r2SCAN meta-GGA run on rhombohedral Li3Ga2 in R-3m finished: ab-plane electron-phonon resistivity at 300 K = 11.34 μΩ-cm, c-axis resistivity due to electron-phonon scattering at 300 K = 15.37 μΩ-cm, electron-phonon interaction constant lambda = 0.368, electron mean free path at 300 K = 12.82 nm
GGA-PBEsol run on Nb2InC MAX phase in P63/mmc finished: ab-plane electron-phonon resistivity at 300 K = 17.61 μΩ-cm, c-axis resistivity due to electron-phonon scattering at 300 K = 33.42 μΩ-cm, electron-phonon interaction constant lambda = 0.330, electron mean free path at 300 K = 7.460 nm
GGA-PBEsol run on Cu3Au-type HfRh3, -3.6% biaxial strain in (001), no Poisson relaxation finished: ab-plane electron-phonon resistivity at 300 K = 7.936 μΩ-cm, c-axis resistivity due to electron-phonon scattering at 300 K = 8.576 μΩ-cm, electron-phonon interaction constant lambda = 0.304, electron mean free path at 300 K = 10.15 nm
r2SCAN meta-GGA run on V in Im-3m, +1.5% uniaxial strain along [001] (remark: doubtful) finished: ab-plane electron-phonon resistivity at 300 K = 30.32 μΩ-cm, c-axis resistivity due to electron-phonon scattering at 300 K = 30.84 μΩ-cm, electron-phonon interaction constant lambda = 1.900, electron mean free path at 300 K = 1.340 nm [measured: unstrained V (Im-3m): electron–phonon coupling constant = 0.59 (empirical value); unstrained V (bcc, Im-3m): resistivity = 20 μΩ cm (300 K), resistivity = 19 μΩ cm]
GGA-PBEsol run on CaCu5-type LaCu5 in P6/mmm finished: ab-plane electron-phonon resistivity at 300 K = 31.77 μΩ-cm, c-axis resistivity due to electron-phonon scattering at 300 K = 14.24 μΩ-cm, electron-phonon interaction constant lambda = 0.461, electron mean free path at 300 K = 5.383 nm
GGA-PBEsol run on hexagonal Ag2O (remark: doubtful) finished: ab-plane electron-phonon resistivity at 300 K = 35.82 μΩ-cm
GGA-PBEsol run on NiAs-type IrSn in P63/mmc (remark: doubtful) finished: ab-plane electron-phonon resistivity at 300 K = 7.909 μΩ-cm, c-axis resistivity due to electron-phonon scattering at 300 K = 17.27 μΩ-cm, electron-phonon interaction constant lambda = 0.338, electron mean free path at 300 K = 12.12 nm
r2SCAN meta-GGA run on rutile RuO2 finished: ab-plane electron-phonon resistivity at 300 K = 31.07 μΩ-cm, c-axis resistivity due to electron-phonon scattering at 300 K = 36.70 μΩ-cm, electron-phonon interaction constant lambda = 0.662, electron mean free path at 300 K = 5.511 nm [measured: resistivity = 50 μΩ cm, resistivity = 36 μΩ cm (along c, 295 K, AC four-probe)]
r2SCAN meta-GGA run on tetragonal MoGeSi in I4mm (remark: doubtful) finished: ab-plane electron-phonon resistivity at 300 K = 19.92 μΩ-cm, c-axis resistivity due to electron-phonon scattering at 300 K = 14.55 μΩ-cm, electron-phonon interaction constant lambda = 0.080, electron mean free path at 300 K = 37.28 nm
r2SCAN meta-GGA run on γ-MoC in P-6m2 finished: ab-plane electron-phonon resistivity at 300 K = 7.839 μΩ-cm, c-axis resistivity due to electron-phonon scattering at 300 K = 10.13 μΩ-cm, electron-phonon interaction constant lambda = 0.182, electron mean free path at 300 K = 22.61 nm [measured: MoC (hexagonal): resistivity = 50 μΩ cm; MoC (phase not stated): resistivity = 49 μΩ cm (293 K), electron–phonon coupling constant = 0.67]
GGA-PBEsol run on hcp Mg in P63/mmc, -1.5% biaxial strain in the (0001) plane finished: ab-plane electron-phonon resistivity at 300 K = 4.065 μΩ-cm, c-axis resistivity due to electron-phonon scattering at 300 K = 3.100 μΩ-cm, electron-phonon interaction constant lambda = 0.236, electron mean free path at 300 K = 26.80 nm [measured: unstrained Mg (P63/mmc): resistivity = 4.6 μΩ cm (single crystal, in the basal plane), resistivity = 3.94 μΩ cm (single crystal, along c, 300 K), electron–phonon coupling constant = 0.35 (empirical, from tunnelling, Tc and specific heat)]
r2SCAN meta-GGA run on ZrTa2C3 in P-3m1 finished: ab-plane electron-phonon resistivity at 300 K = 21.39 μΩ-cm, c-axis resistivity due to electron-phonon scattering at 300 K = 19.99 μΩ-cm, electron-phonon interaction constant lambda = 0.685, electron mean free path at 300 K = 5.183 nm
GGA-PBEsol run on AuAg2Sn in P-6m2 (remark: doubtful) finished: ab-plane electron-phonon resistivity at 300 K = 8.684 μΩ-cm, c-axis resistivity due to electron-phonon scattering at 300 K = 12.20 μΩ-cm, electron-phonon interaction constant lambda = 0.550
r2SCAN meta-GGA run on hcp Y, at p = 3 GPa finished: ab-plane electron-phonon resistivity at 300 K = 94.45 μΩ-cm, c-axis resistivity due to electron-phonon scattering at 300 K = 38.67 μΩ-cm, electron-phonon interaction constant lambda = 0.864, electron mean free path at 300 K = 1.782 nm [measured: Y (hcp, P63/mmc) at ambient pressure: resistivity = 71.6 μΩ cm (in the basal plane, 300 K); Y (α, P63/mmc) at ambient pressure: resistivity = 35.5 μΩ cm (single crystal, along c, 298 K), electron–phonon coupling constant = 0.3]
GGA-PBEsol run on tetragonal NbSiAs in P4/nmm, at p = 6 GPa finished: ab-plane electron-phonon resistivity at 300 K = 29.71 μΩ-cm, c-axis resistivity due to electron-phonon scattering at 300 K = 34.33 μΩ-cm, electron-phonon interaction constant lambda = 0.160, electron mean free path at 300 K = 15.82 nm [measured: NbSiAs (P4/nmm) at ambient pressure: resistivity = 410 μΩ cm (300 K)]
GGA-PBEsol run on Ti2CGe MAX phase, +3% biaxial strain in (0001), no Poisson relaxation finished: ab-plane electron-phonon resistivity at 300 K = 17.84 μΩ-cm, c-axis resistivity due to electron-phonon scattering at 300 K = 28.16 μΩ-cm, electron-phonon interaction constant lambda = 0.373, electron mean free path at 300 K = 6.943 nm [measured: unstrained Ti2CGe (211 MAX phase, P63/mmc): resistivity = 30 μΩ cm (300 K)]
r2SCAN meta-GGA run on ZrTiC2 in P4/mmm, 1 + 1 superlattice finished: ab-plane electron-phonon resistivity at 300 K = 26.14 μΩ-cm, c-axis resistivity due to electron-phonon scattering at 300 K = 25.39 μΩ-cm, electron-phonon interaction constant lambda = 0.291, electron mean free path at 300 K = 12.55 nm
GGA-PBEsol run on B2 ZrRu in Pm-3m, +3% biaxial strain in the (001) plane finished: ab-plane electron-phonon resistivity at 300 K = 8.557 μΩ-cm, c-axis resistivity due to electron-phonon scattering at 300 K = 7.813 μΩ-cm, electron-phonon interaction constant lambda = 0.202, electron mean free path at 300 K = 26.41 nm
r2SCAN meta-GGA run on body-centered cubic Li, ε_biax = -2.25% in the (111) plane finished: ab-plane electron-phonon resistivity at 300 K = 9.934 μΩ-cm, c-axis resistivity due to electron-phonon scattering at 300 K = 11.11 μΩ-cm, electron-phonon interaction constant lambda = 0.482, electron mean free path at 300 K = 12.50 nm [measured: unstrained Li (Im-3m): resistivity = 9.47 μΩ cm (298 K); unstrained Li (bcc, Im-3m): resistivity = 9.35 μΩ cm (295 K); unstrained Li (phase not stated): electron–phonon coupling constant = 0.4 (recommended thermodynamic lambda)]
r2SCAN meta-GGA run on β-LiAl in Fd-3m, -1% biaxial strain in the (001) plane finished: ab-plane electron-phonon resistivity at 300 K = 38.37 μΩ-cm, c-axis resistivity due to electron-phonon scattering at 300 K = 32.64 μΩ-cm, electron-phonon interaction constant lambda = 0.211, electron mean free path at 300 K = 15.82 nm [measured: unstrained LiAl (NaTl type, Fd-3m): resistivity = 10 μΩ cm (approximate value)]
GGA-PBEsol run on tetragonal CaNi2Si2 in I4/mmm finished: ab-plane electron-phonon resistivity at 300 K = 13.19 μΩ-cm, c-axis resistivity due to electron-phonon scattering at 300 K = 11.69 μΩ-cm, electron-phonon interaction constant lambda = 0.316, electron mean free path at 300 K = 8.187 nm
GGA-PBEsol run on tetragonal WMoCuAl5 in P4/mmm (remark: doubtful) finished: ab-plane electron-phonon resistivity at 300 K = 31.72 μΩ-cm, c-axis resistivity due to electron-phonon scattering at 300 K = 16.32 μΩ-cm, electron-phonon interaction constant lambda = 0.115, electron mean free path at 300 K = 28.06 nm
r2SCAN meta-GGA run on 3R-CaGe2 (remark: doubtful) finished: ab-plane electron-phonon resistivity at 300 K = 68.49 μΩ-cm, c-axis resistivity due to electron-phonon scattering at 300 K = 37.91 μΩ-cm, electron-phonon interaction constant lambda = 0.130, electron mean free path at 300 K = 15.43 nm
r2SCAN meta-GGA run on α-Zr in P63/mmc, +1% biaxial strain in the (0001) plane finished: ab-plane electron-phonon resistivity at 300 K = 49.03 μΩ-cm, c-axis resistivity due to electron-phonon scattering at 300 K = 42.41 μΩ-cm, electron-phonon interaction constant lambda = 0.580, electron mean free path at 300 K = 3.577 nm [measured: unstrained Zr (hcp, P63/mmc): electron–phonon coupling constant = 0.41; unstrained Zr (α hcp, P63/mmc): resistivity = 40 μΩ cm; unstrained Zr (α, P63/mmc): resistivity = 41 μΩ cm (293 K)]